Simulation summary

- manganese nickel carbide (Mn$_3$NiC) [No. 221]: r2SCAN crystallographic density D$_x$ 6.63 g cm⁻³, cohesive energy (E$_{coh}$) 4.42 eV per atom, DOS at the Fermi level 0.489 per eV per atom
- zincblende aluminium phosphide: r2SCAN volume per atom 20.6 A^3/atom
- HfTaNb2C4 [I-4m2]: PET-OMAD-S (machine-learned potential) (remark: without LO-TO splitting) highest optical phonon frequency at Γ 641 cm⁻¹
- cesium auride (CsAu) [No. 194]: r²SCAN+rVV10 crystallographic density D$_x$ 7.07 g cm⁻³, cohesive energy (E$_{coh}$) 2.61 eV per atom, DOS at the Fermi level 0.313 per eV per atom [measured: CsAu (CsCl type, Pm-3m): density 7.065 g/cm³]
- barium orthogermanate (Ba$_2$GeO$_4$) [No. 139], on the lattice of Ba2SnO4: PBEsol calculated smallest direct gap 2.288 eV
- Li7MgB7 [P-6m2]: r2SCAN volume per atom 10.3 A^3/atom
- La$_2$Al intermetallic [No. 140]: PBE net spin moment 0.00 μB per atom
- tantalum silicide (TaSi) [No. 221]: PBEsol volume per atom 15.2 A^3/atom
- CdAs2O6 [P-31m], at 6 GPa: PET-OMat-S (machine-learned potential) volume per atom 11.1 A^3/atom [measured: CdAs2O6 (P-31m) at ambient pressure: volume 10.91 Å³/atom (293 K, diffraction)]
- barium manganese oxide (BaMn$_3$O$_4$) [No. 121], transition: Curie: r²SCAN+U fit to orders Curie–Weiss temperature Θ$_{CW}$ from exchange parameters fitted to magnetic orderings -581 K
- calcium iridium sulfide (CaIrS$_3$) [No. 63]: PBE calculated band gap E$_g$ 0.00 eV
- NaCl-type sodium hydride: PBEsol a-axis length 4.791 angstrom, crystallographic density D$_x$ 1.449 g cm⁻³, average distance from each atom to its closest neighbor 2.396 angstrom, avg. distance from H to its 6 NNs 2.396 angstrom [measured: a = 4.88 Å (rock salt, X-ray diffraction), density 1.363 g/cm³ (X-ray density)]